Values from experiment

- LuB12 (UB12 type, Fm-3m, 52 atoms per cell, 78 K): unit-cell volume (experimental) 415.3 Å³
- Pt3Sn (ordered Cu3Au type, Pm-3m, 4 atoms per cell): unit-cell volume (experimental) 63.66 Å³
- KAs4ClO6 (P6/mmm, 12 atoms per cell, diffraction): unit-cell volume (experimental) 212.1 Å³
- YFe2 (C15, Fd-3m, 24 atoms per cell): unit-cell volume (experimental) 400.3 Å³